DFT results

Compound & Symmetry & System & Functional & Remark & Result & experiment \\
\hline
radium hafnium arsenide RaHfAs$_2$ & R$\bar{3}$m, No. 166 & - & r2SCAN+rVV10 & - & λ at the reflectance dip 440 nm; reflectivity at the dip 28 % & - \\
titanium gallium nitride Ti$_8$Ga$_4$N & P4/mmm, No. 123 & (100) surface plane & DFT-r2SCAN & - & surface energy 1.85 J m⁻² & - \\
monoclinic Pt$_5$Se$_4$(001)/cubic antiperovskite Ca$_3$PN(110) interface & - & - & r2SCAN+rVV10 & - & shortest nearest-neighbour distance across the interface 2.26 angstrom; interface dipole potential 3.25 eV & - \\
magnesium cadmium manganese telluride MgCd$_2$MnTe$_4$ & Pmm2, No. 25 & - & r2SCAN+rVV10 & - & energy above the ground-state hull 11 meV per atom; atomisation energy per atom 2.89 eV/atom; ρ 5.07 g/cm3; SOC-corrected formation energy -0.638 eV/atom & - \\
barium strontium oxide BaSr$_2$O$_3$ & P$\bar{3}$m1, No. 164 & - & DFT-r2SCAN & - & largest phonon frequency in the Brillouin zone 449 cm⁻¹; maximum ω$_{LO}$(Γ) 449 cm⁻¹; phonon band centre 200 cm⁻¹; Debye temperature θ$_D$ from the average phonon frequency 383 K; largest frequency gap in the phonon band structure 0 cm⁻¹; vibrational energy at 0 K 37.2 meV per atom & - \\
thulium molybdenum oxide TmMoO$_4$ & C2/c, No. 15 & - & r2SCAN+U shifted to the HSE06 gap & - & n (λ = 589 nm, E at 13° to b) 2.32; 589 nm refractive index along an indicatrix axis inclined at 47° to a 2.33; principal index of refraction at λ = 589 nm with vibration direction 5° from c 2.49 & - \\
Y$_6$TeO$_{12}$ & R$\bar{3}$, No. 148 & C-on-O substitution ($\mathrm{C_{O}}$), 18f position, fractional coordinates 0.04, 0.18, 0.89, synthesis conditions most favouring the defect & r2SCAN with HSE06 band edges & - & formation energy E$_f$ of the defect with charge +4 for a Fermi level at the top of the valence band -3.15 eV; formation energy E$_f$ of the defect with charge +1 for a Fermi level at the top of the valence band 3.50 eV; formation energy E$_f$ of the defect with charge 0 for a Fermi level at the top of the valence band 6.50 eV & - \\
Sm$_2$(CN$_2$)$_3$ & C2/m, No. 12 & (100) surface plane, outermost layer N, subsurface C & DFT-r2SCAN & - & surface energy 0.48 J m⁻² & - \\
Heusler Cu$_2$NiSn & - & - & DFT-PBEsol & - & heat of formation 0.02 eV/atom & Cu2NiSn (alloy, Fm-3m): formation enthalpy -56.39 kJ/mol, or -0.1461 eV/atom (298 K, tin solution drop calorimetry) \\
YIn(BO$_3$)$_2$ & R$\bar{3}$, No. 148 & (10$\bar{1}$4) surface plane, outermost layer O, subsurface O and YInB$_2$O$_2$ & DFT-r2SCAN & - & surface energy 0.92 J m⁻² & - \\
CaMgP2O7 & P-1 & holes & HSE06 + spin-orbit coupling & The holes are so heavy that they may hop rather than move in bands, which the calculation assumes & maximum S²σ/τ at 300 K 7.0 ×10¹⁰ W/(m K² s); maximum S²σ/τ at 600 K 5.2 ×10¹⁰ W/(m K² s); maximum S²σ/τ at 900 K 4.4 ×10¹⁰ W/(m K² s) & - \\
silver copper aluminum sulfide AgCuAl$_2$S$_4$ & I$\bar{4}$2m, No. 121 & Sr-on-Ag substitution ($\mathrm{Sr_{Ag}}$) & DD-RSH-CAM & further charges may be stable & (-/+) thermodynamic transition level above the valence band edge 3.23 eV; (-/+) thermodynamic transition level below the conduction band edge 0.06 eV & - \\